{"compound": "hcp Sr", "observed": "Sr (Fm-3m): volume 56.32 Å³/atom (diffraction)", "method": "LDA", "volume [Å^3/atom]": 48.8}
{"compound": "Zn₂IrSc₈", "space_group": "C2/m", "method": "r2SCAN", "(ρλ)_max (worst transport axis) [×10⁻¹⁶ Ω m²]": 40.3, "degree of transport spin polarisation [%]": 17}
{"compound": "ordered AlP₀.₅As₀.₅", "space_group": "P6̄m2", "system": "(112̄0) face, 5.5 Å thick film", "method": "LDA", "remark": "doubtful", "work function Φ [eV]": 5.54}
{"compound": "Pt₂Ni₅", "space_group": "C2/m", "method": "r2SCAN", "modulus of rigidity [GPa]": 90.0, "modulus of elasticity [GPa]": 238, "Poisson's ratio ν": 0.32, "theoretical density [g cm⁻³]": 13.4, "bulk modulus B [GPa]": 224, "universal anisotropic index": 0.57}
{"compound": "Rb₂TeI₂Br₄", "space_group": "I4/mmm", "method": "HSE06", "computed minimum direct energy gap [eV]": 2.45, "computed electronic band gap Eg with SOC included [eV]": 1.81, "computed SOC-corrected minimum direct gap [eV]": 2.27}
{"compound": "Pd₂Mg₃", "space_group": "R3̄", "method": "r2SCAN", "real part ε1 of the complex permittivity for 633 nm light": -14, "imaginary part of the dielectric function at 633 nm": 10}
{"compound": "Cd2B2O5", "space_group": "P-1", "system": "Cd vacancy, site 2i at 0.23 0.35 0.09", "method": "HSE06", "trap level Et − Ev (0/2-) [eV]": 1.37, "trap depth Ec − Et (0/2-) [eV]": 2.99}
{"compound": "beta-HgS", "space_group": "F-43m", "observed": "volume 25.05 Å³/atom (diffraction)", "method": "PET-OMat-S+D3(BJ) (machine-learned potential)", "volume [Å^3/atom]": 25.9}
{"compound": "ordered crystalline ZnGaInO₄", "system": "fluorine hopping between interstitial positions, -1 charge state", "method": "r2SCAN", "remark": "this method missed its lab check", "[0 1 0] migration barrier [eV]": 0.99}
{"compound": "NbGeSe", "space_group": "P4/nmm", "method": "rVV10", "remark": "doubtful: the cells may differ in a second way, such as a distortion that only some of them made, so their differences needn't come from the stated change", "N(E) within ~0.4 eV of EF [states/eV per atom]": 0.552, "Γ-point frequency of the computational cell's topmost phonon branch [cm-1]": 279.5}
{"compound": "MgBa₂B₂S₆", "space_group": "C2/m", "system": "(201̄) face, top layer S, then B, from the bulk band edges", "method": "r2SCAN", "conduction band minimum below the vacuum level [eV]": 3.41}
{"compound": "Zn₂Rh₄TiMg", "space_group": "I4̄m2", "method": "PET-OMat-S (machine-learned potential)", "compression modulus [GPa]": 162}